## InAg2Sb (P-6m2, hexagonal)
DFT (PBEsol) results
room-temperature resistivity: 15.1 uOhm cm

## D022 TaNi3 (I4/mmm, tetragonal)
DFT (PBEsol) results
room-temperature resistivity: 9.6 uOhm cm

## Ba2CuPdF2 (R3m)
DFT (PBEsol) results
room-temperature resistivity: 19.2 uOhm cm

## Lu2PI2 (P-3m1)
DFT (r2SCAN) results
room-temperature resistivity: 34.2 uOhm cm

## HfRuPdSi2 (I-4m2), on the lattice of HfRuNiSi2
DFT (PBEsol) results
room-temperature resistivity: 14.4 uOhm cm

## B2 YZn (Pm-3m), +1% biaxial strain in the (001) plane
DFT (PBEsol) results
room-temperature resistivity: 65.4 uOhm cm
measured: unstrained YZn (β' (ordered beta-brass type), Pm-3m): resistivity 30 μΩ cm (single crystal, 298 K, approximate value)

## Sr2Au (I4/mmm, tetragonal)
DFT (r2SCAN) results
room-temperature resistivity: 17.0 uOhm cm

## WMoC (I-4m2, tetragonal)
DFT (PBEsol) results
room-temperature resistivity: 21.6 uOhm cm

## bcc Mo
DFT (PBEsol) results
room-temperature resistivity: 5.3 uOhm cm
measured: resistivity 5 μΩ cm (bulk)

## hexagonal NiTe
DFT (r2SCAN) results
room-temperature resistivity: 19.2 uOhm cm

## CsCl-type LiAg (Pm-3m)
DFT (r2SCAN) results
room-temperature resistivity: 7.6 uOhm cm

## Ag3Sb (P-3m1)
DFT (r2SCAN) results
room-temperature resistivity: 13.7 uOhm cm
measured: Ag3Sb (phase not stated): resistivity 108 μΩ cm

## Cr3Si-type Mo3Al, at 12 GPa
DFT (PBEsol) results
room-temperature resistivity: 15.6 uOhm cm
measured: Mo3Al (Pm-3n) at ambient pressure: resistivity 45.9 μΩ cm (293 K)

## tetragonal Pt2Si, +1% biaxial strain in the (001) plane
DFT (r2SCAN) results
room-temperature resistivity: 4.7 uOhm cm
measured: Pt2Si (I4/mmm): resistivity 35.2 μΩ cm (film, 295 K, four-point probe)

## HfZnAl2 (P4/mmm, tetragonal)
DFT (r2SCAN) results
room-temperature resistivity: 6.3 uOhm cm

## NaMg2Pd2Pt (P4/mmm)
DFT (r2SCAN) results
room-temperature resistivity: 3.2 uOhm cm